Calculated properties

1. Ho/AlAs(110) metal-semiconductor junction: r²SCAN interfacial energy -2.96 J/m2
2. Pm-3m TiRu(110) deposited on P6_3/mmc LiO(11-20): r2SCAN+rVV10 shortest interatomic distance across the interface 1.91 angstrom, interface dipole barrier 1.53 eV
3. Ag2Rb2SeTe (P-6m2), -3% biaxial strain in the (10-10) plane, other dimensions held: LDA wavenumber of the lowest-lying optical phonon at the Brillouin zone centre (negative if imaginary) 42.85 1/cm
4. zincblende boron phosphide, -3.6% biaxial strain in the (111) plane, other dimensions held: HSE06 calculated smallest valence-to-conduction band gap at the same k-point 3.840 eV [observed: BP (F-43m): smallest direct gap = 4.25 eV (film, photo- and electroreflectance)]
5. CaGeIrO5 (C2/c): r²SCAN (remark: without LO-TO splitting) top zone-centre optical mode 809 1/cm
6. LiNi3AlO5 (C2/m): r2SCAN+U volume per atom 8.7 A^3/atom
7. Ca4AsP11 (P1), -1% biaxial strain in the (100) plane: r²SCAN wavenumber of the lowest-lying optical phonon at the Brillouin zone centre (negative if imaginary) 64.17 1/cm, mean electronic dielectric constant ε∞ 9.386, n_avg (long-wavelength limit, mean over directions) 3.064
8. zinc beryllium sulfide (ZnBeS2) (Pna2_1): r²SCAN C11 154 GPa, C12 59.0 GPa, C13 41.3 GPa, C22 158 GPa, C23 43.5 GPa, C33 186 GPa
9. TiVS4 (2L): r2SCAN+rVV10 kn 71.6 GPa/nm, shear stiffness 25.2 GPa/nm, interlayer gap between outermost atomic planes 2.913 angstrom
10. cerium chromium germanide (CeCrGe3) (P6_3/mmc): r²SCAN magnetic moment per atom 0.00 μ_B/atom
11. Ge–S glass (33.3 at.% Ge and 66.7 at.% S): r2SCAN+rVV10 (remark: a learned potential made the glass) density d 2.67 g/cm³
12. HoCsSiS4 (P2_12_12_1): HSE06 (remark: 4f levels left out) calculated energy band gap 3.95 eV
13. barium strontium tin telluride (Ba3SrSn2Te6) (Cm): r²SCAN volume per atom 39.5 A^3/atom
14. LuFeNSe (P4/mmm): HSEsol (remark: not the ground state) largest single-site spin moment (m_max) 3.502 μB
15. Li3NpN3 (Pm-3m): r²SCAN mean Bader charge on lithium atoms 0.87 e, mean Bader charge on neptunium atoms 2.31 e, mean Bader charge on nitrogen atoms -1.64 e
16. Sc2CoNi intermetallic (P4/mmm): r²SCAN saturation magnetic polarisation Js 0.12 T, degree of spin polarisation at the Fermi energy 33 %
17. YAu4In intermetallic (P4/mmm): r²SCAN worst-axis resistivity scaling figure of merit ρ0 × λ 13.8 ×10⁻¹⁶ Ω m²
18. C12H8Br2CuN2O5 (P-1): r2SCAN+rVV10 occupation n_2p per C atom 2.6, centroid of the occupied C 2p PDOS (E_VBM = 0) -5.50 eV, occupation n_2p per O atom 4.8, centroid of the occupied O 2p PDOS (E_VBM = 0) -3.56 eV, occupation n_4p per Br atom 5.0, centroid of the occupied Br 4p PDOS (E_VBM = 0) -2.74 eV
19. NbRu4Sn3 intermetallic (I4/mmm): r²SCAN paramagnetic Curie temperature θp 78 K
20. sodium lithium titanium oxide (NaLi3Ti2O6) (C2/m): r2SCAN shifted to the HSE06 gap optical absorption edge at 1 μm⁻¹ (direct transitions only) 5.09 eV, calculated offset of the absorption onset above the band gap 0.30 eV, optical absorption edge at 10 μm⁻¹ (direct transitions only) 5.17 eV, α_dir(589 nm) 0.00 per μm, limiting efficiency of a 0.5-micrometre-thick solar cell based on the direct absorption spectrum 0.0 %
21. calcium silver plutonium oxide (Ca2AgPuO6) (C2/m): r²SCAN average electron effective mass 6.60 m₀
22. PuIrIn5 (P4/mmm): r²SCAN worst-axis resistivity scaling figure of merit ρ0 × λ 27.6 ×10⁻¹⁶ Ω m²
23. Fm-3m ZrC(100) deposited on Fm-3m LiI(100): r2SCAN+rVV10 shortest interatomic distance across the interface 2.23 angstrom, interface dipole barrier -0.254 eV
24. La3Ni2O7 (Cmcm): r2SCAN+U density of states at the Fermi energy 0.12 per eV per atom
25. nickel cobalt selenide (Ni2CoSe6) (C2/m): r2SCAN+rVV10 (remark: elastically unstable) C44 31.2 GPa, C55 8.8 GPa, C66 -6.7 GPa, C15 -0.5 GPa, C25 -19.0 GPa, C35 -14.6 GPa
26. Gd2AlGe2 (C2/c): r²SCAN (remark: metallic, and in good metals electrons carry most of the heat) Pugh ratio (K/G) 1.51, longitudinal wave speed cL 4.55 km/s, vt 2.70 km/s, mean sound velocity vm 2.98 km/s, Debye temperature TD 319 K, minimum lattice thermal conductivity κ_min 0.71 W/mK
27. pyrochlore Pt2Tl2O7, at 600 K: r²SCAN phonon thermal conductivity (κph) 5.0 W/mK, isotopically pure lattice thermal conductivity 5.0 W/mK, lattice thermal conductivity at a grain size of 100 nm 3.2 W/mK, phonon thermal diffusivity 1.6 mm²/s, isochoric volumetric heat capacity 3.18 MJ/(m³ K), heat-capacity-weighted anharmonic linewidth-to-frequency ratio in percent 2.2
28. hafnium nickel aluminum nitride (Hf3NiAl2N) (Fd-3m): r²SCAN electric field gradient Vzz at Hf -11.0 ×10²¹ V/m², asymmetry parameter of the electric field gradient at Hf 0.44, Hf quadrupolar coupling magnitude 893 MHz, frequency of the uppermost Hf NQR line 187 MHz, electric field gradient Vzz at Ni -2.62 ×10²¹ V/m², asymmetry parameter of the electric field gradient at Ni 0.00
29. magnesium tungsten nitride (MgWN2) (P6_3/mmc): LDA calculated smallest valence-to-conduction band gap at the same k-point 1.669 eV
30. Hf3Pd intermetallic (P4/mmm): r²SCAN nearest-neighbour Hf–Pd distance 2.87 angstrom, distance between nearest hafnium atoms 3.09 angstrom
31. zirconium molybdenum nitride (Zr2MoN3) (P-62m): r²SCAN ρ_calc 7.20 g/cm³, energy above the lowest-energy combination of other phases 84 meV/atom, cohesive energy Ec 6.65 eV per atom, density of states at the Fermi level 0.29 per eV per atom
32. LaCuOSe (P4/nmm), Zr on La's site: DD-RSH-CAM (0/+) CTL above the VBM 2.21 eV, (0/+) CTL below the CBM 1.08 eV